Computed values

| formula | symmetry | system | method | result | lab value |
|---|---|---|---|---|---|
| diamond-cubic Ge | Fd-3m | at 6 GPa | DFT (PBEsol) | average linear thermal expansion coefficient at 300 K 3.278 ×10⁻⁶ K⁻¹; heat-capacity-weighted average of the mode Grüneisen parameters at 300 K 0.524; C_p(300 K) 22.84 J/(mol K); S at 298.15 K 31.28 J/(mol K) | Ge (Fd-3m) at ambient pressure: linear thermal expansion coefficient 6.1 10⁻⁶/K (273 to 373 K), Grüneisen parameter 0.72 (at normal volume (V/V0 = 1)), heat capacity 22.5 J/(mol K) (historical 1886 measurement); Ge (cubic, Fd-3m) at ambient pressure: standard entropy 31.1 J/(mol K) (298 K) |
| NaHgBi | P63mc | - | PET-OMAD, quasi-harmonic to first order, at constant pressure, on a structure that the potential relaxed and DFT didn't | MLIP-predicted specific heat at constant pressure at 300 K 80.1 J/(mol K) | - |
| CdGeN2 | R-3m | - | DFT-LDA | S at 298.15 K 85.04 J/(mol K) | - |
| CaIrSi3 | I4mm | - | PET-OMat, quasi-harmonic to first order, at constant pressure (on a structure that the potential relaxed and DFT didn't) | MLIP-predicted specific heat at constant pressure at 300 K 114.0 J/(mol K) | - |
| AgLaSb2 | P4/nmm | - | PET-OMAD-S (machine-learned potential) | lowest q = 0 optical phonon frequency ν_opt (minus sign if imaginary) 47.84 cm-1; average linear thermal expansion coefficient at 300 K 14.79 ×10⁻⁶ K⁻¹; heat-capacity-weighted average of the mode Grüneisen parameters at 300 K 1.831; C_p(300 K) 100.24 J/(mol K); S at 298.15 K 186.28 J/(mol K) | linear thermal expansion coefficient 15 10⁻⁶/K (single crystal, 300 K, capacitive dilatometry of Bud'ko et al.) |
| LaAcAl2O6 | P4/mmm | at: M | r2SCAN, harmonic, at constant volume | molar heat capacity at constant volume at 298 K (harmonic, r²SCAN) 189 J/(mol K) | - |
| S2Sr | I4/mcm | element: Sr | r2SCAN, harmonic | r2SCAN first phonon gap ω_top/ω_bottom (no gap = 1) 1.87; vibrational zero-point energy at the r²SCAN level 34.9 meV per atom; S_vib(298 K, r2SCAN) 96.6 J/(mol K); molar heat capacity at constant volume at 298 K (harmonic, r²SCAN) 68.7 J/(mol K); average vibrational frequency of Sr (r2SCAN) 117 cm-1; RMS displacement of Sr along one axis at 298 K (r2SCAN) 0.097 Å | - |
| Cu2Mo3Nb7Ti6 | P4mm | - | PET-MAD, harmonic, on a structure that the potential relaxed and DFT didn't | upper-to-lower edge frequency ratio of the lowest phonon band gap (machine-learning potential, 1 if no gap) 1; MLIP zero-point energy E_ZPE 29.2 meV per atom; S_vib (298 K, MLIP) 616 J/(mol K) | - |
| AcAsS | P21/m | - | PET-MAD, harmonic (on a structure that the potential relaxed and DFT didn't) | upper-to-lower edge frequency ratio of the lowest phonon band gap (machine-learning potential, 1 if no gap) 1; MLIP zero-point energy E_ZPE 27.0 meV per atom; S_vib (298 K, MLIP) 112.2 J/(mol K); harmonic vibrational heat capacity at T = 298 K using a machine-learning force field (MLFF) 71.4 J/(mol K) | - |
| CuMo3 | Pm-3m | - | PET-OMAD-S (machine-learned potential) | lowest q = 0 optical phonon frequency ν_opt (minus sign if imaginary) 181.4 cm-1; average linear thermal expansion coefficient at 300 K 8.546 ×10⁻⁶ K⁻¹; heat-capacity-weighted average of the mode Grüneisen parameters at 300 K 2.180; C_p(300 K) 95.24 J/(mol K); S at 298.15 K 125.56 J/(mol K) | - |
| Al4AsP3 | P-43m | - | PET-OMAD-S (machine-learned potential) | average linear thermal expansion coefficient at 300 K 2.950 ×10⁻⁶ K⁻¹; heat-capacity-weighted average of the mode Grüneisen parameters at 300 K 0.419; C_p(300 K) 168.96 J/(mol K); S at 298.15 K 185.76 J/(mol K) | - |
| Ca4LaN3 | R-3m | - | PBEsol, harmonic | upper bound over lower bound of the lowest phononic bandgap from DFT-PBEsol (taken as 1 without a gap) 1; phonon zero-point energy (ZPE) with the PBEsol functional 41.6 meV per atom; vibrational contribution to the entropy at T = 298 K from DFT-PBEsol 218.4 J/(mol K) | - |
| CuAuSn | I4/mmm | - | DFT (PBEsol) | lowest q = 0 optical phonon frequency ν_opt (minus sign if imaginary) 36.79 cm-1; average linear thermal expansion coefficient at 300 K 19.30 ×10⁻⁶ K⁻¹; heat-capacity-weighted average of the mode Grüneisen parameters at 300 K 2.720; C_p(300 K) 77.01 J/(mol K); S at 298.15 K 135.78 J/(mol K) | - |
| GeLi2MgO4 | C2/m | - | r2SCAN, harmonic | r2SCAN first phonon gap ω_top/ω_bottom (no gap = 1) 1; vibrational zero-point energy at the r²SCAN level 76.8 meV per atom; S_vib(298 K, r2SCAN) 112.0 J/(mol K) | - |
| Cl2F2Ti | C2/m | - | a learned potential, harmonic, at constant volume, on a structure that the potential relaxed and DFT didn't | harmonic vibrational heat capacity at T = 298 K using a machine-learning force field (MLFF) 105.5 J/(mol K) | - |
| AsNi3Tl | P-6m2 | - | a learned potential, quasi-harmonic to first order, at constant pressure, on a structure that the potential relaxed and DFT didn't | MLIP-predicted specific heat at constant pressure at 300 K 122.5 J/(mol K) | - |
| LaLuIClO6 | P21/m | element: I | a learned potential, harmonic, at constant volume, on a structure that the potential relaxed and DFT didn't | harmonic vibrational heat capacity at T = 298 K using a machine-learning force field (MLFF) 191 J/(mol K) | - |
| MoTaW2 | P4/mmm | - | PET-OMAD-S (machine-learned potential) | lowest q = 0 optical phonon frequency ν_opt (minus sign if imaginary) 141.9 cm-1; average linear thermal expansion coefficient at 300 K 5.203 ×10⁻⁶ K⁻¹; basal-plane linear expansion coefficient α_⊥ at 300 K 4.799 ×10⁻⁶ K⁻¹; CTE ∥ c at 300 K 6.011 ×10⁻⁶ K⁻¹; heat-capacity-weighted average of the mode Grüneisen parameters at 300 K 1.641; C_p(300 K) 95.36 J/(mol K) | - |
| NiPdSnTm | F-43m | - | a learned potential, quasi-harmonic to first order, at constant pressure, on a structure that the potential relaxed and DFT didn't | MLIP-predicted specific heat at constant pressure at 300 K 102.8 J/(mol K) | - |
| LiPtH | P4/mmm | element: H | r2SCAN, harmonic, at constant volume | molar heat capacity at constant volume at 298 K (harmonic, r²SCAN) 49.2 J/(mol K) | - |
| Hf3AlB8 | P6/mmm | - | PET-OMAD-S (machine-learned potential) | average linear thermal expansion coefficient at 300 K 6.116 ×10⁻⁶ K⁻¹; heat-capacity-weighted average of the mode Grüneisen parameters at 300 K 1.435; C_p(300 K) 198.8 J/(mol K); S at 298.15 K 174.4 J/(mol K) | - |
| AuCu3-type In3Sc | Pm-3m | - | PET-OMAD-S (machine-learned potential) | lowest q = 0 optical phonon frequency ν_opt (minus sign if imaginary) 89.85 cm-1; average linear thermal expansion coefficient at 300 K 15.30 ×10⁻⁶ K⁻¹; heat-capacity-weighted average of the mode Grüneisen parameters at 300 K 1.578; C_p(300 K) 99.08 J/(mol K); S at 298.15 K 167.32 J/(mol K) | - |
| H2Sr | Fm-3m | - | PET-OMAD-S (machine-learned potential) | lowest q = 0 optical phonon frequency ν_opt (minus sign if imaginary) 631.0 cm-1; average linear thermal expansion coefficient at 300 K 14.31 ×10⁻⁶ K⁻¹; heat-capacity-weighted average of the mode Grüneisen parameters at 300 K 1.107; C_p(300 K) 42.57 J/(mol K); S at 298.15 K 48.72 J/(mol K) | H2Sr (Pnma): heat capacity 9.61 cal/(mol K) (298.15 K); H2Sr (orthorhombic, Pnma): standard entropy 52 J/(mol K) |
| BNi4P | P-6 | - | PBEsol, harmonic | upper bound over lower bound of the lowest phononic bandgap from DFT-PBEsol (taken as 1 without a gap) 1.06; phonon zero-point energy (ZPE) with the PBEsol functional 50.1 meV per atom; vibrational contribution to the entropy at T = 298 K from DFT-PBEsol 142.8 J/(mol K) | - |
| Ge2Ni2Tb | P4/nmm | - | a learned potential, quasi-harmonic to first order, at constant pressure, on a structure that the potential relaxed and DFT didn't | MLIP-predicted specific heat at constant pressure at 300 K 119.5 J/(mol K) | - |
| AlSb | F-43m | - | PET-OMAD-S (machine-learned potential) | average linear thermal expansion coefficient at 300 K 2.608 ×10⁻⁶ K⁻¹; heat-capacity-weighted average of the mode Grüneisen parameters at 300 K 0.301; C_p(300 K) 45.50 J/(mol K); S at 298.15 K 65.10 J/(mol K) | linear thermal expansion coefficient 3.7 10⁻⁶/K (zincblende, 300 K), Grüneisen parameter 0.6 (high-temperature value, thermal expansion), heat capacity 46.4 J/(mol K) (zincblende, 298.15 K), standard entropy 64.2 J/(mol K) (sphalerite, 298 K, low-temperature calorimetry) |
| TaRuSb | F-43m | - | DFT (PBEsol) | average linear thermal expansion coefficient at 300 K 5.652 ×10⁻⁶ K⁻¹; heat-capacity-weighted average of the mode Grüneisen parameters at 300 K 1.621; C_p(300 K) 70.98 J/(mol K); S at 298.15 K 96.48 J/(mol K) | - |
| Ag | Fm-3m | under an applied pressure of 9 GPa | DFT (PBEsol) | average linear thermal expansion coefficient at 300 K 11.27 ×10⁻⁶ K⁻¹; heat-capacity-weighted average of the mode Grüneisen parameters at 300 K 2.242; C_p(300 K) 24.71 J/(mol K); S at 298.15 K 37.61 J/(mol K) | Ag (Fm-3m) at ambient pressure: linear thermal expansion coefficient 19 10⁻⁶/K (298 K), heat capacity 25.2 J/(mol K) (298 K); Ag (fcc, Fm-3m) at ambient pressure: Grüneisen parameter 2.4 (298 K, from expansion, compressibility and heat capacity); Ag (native silver, Fm-3m) at ambient pressure: standard entropy 42.55 J/(mol K) (298 K) |
| zinc-blende ILi | F-43m | - | DFT-LDA | ⟨ε_∞⟩ 3.417; average linear thermal expansion coefficient at 300 K 17.29 ×10⁻⁶ K⁻¹; heat-capacity-weighted average of the mode Grüneisen parameters at 300 K 0.771; C_p(300 K) 46.22 J/(mol K); S at 298.15 K 80.16 J/(mol K); n_avg (long-wavelength limit, mean over directions) 1.848 | ILi (Fm-3m): electronic permittivity 3.8, heat capacity 51.04 J/(mol K) (298 K), standard entropy 87 J/(mol K) (298 K), refractive index 1.955 (at 589 nm, 298 K); ILi (NaCl structure, Fm-3m): Grüneisen parameter 2.19 (from thermal data); ILi (rocksalt, Fm-3m): linear thermal expansion coefficient 56 10⁻⁶/K |
| B4Ir5Tm2 | Fmmm | - | r2SCAN, quasi-harmonic to first order, at constant pressure, with the electrons' part, if any | r2SCAN isobaric heat capacity at 300 K 234 J/(mol K) | - |
| HoB2 | P6/mmm | - | PBEsol, harmonic, at constant volume | constant-volume heat capacity at 298 K (PBEsol, harmonic approximation) 53.7 J/(mol K) | - |
| RuSbZr | P63mc | element: Sb | PBEsol, harmonic, at constant volume | constant-volume heat capacity at 298 K (PBEsol, harmonic approximation) 71.4 J/(mol K) | - |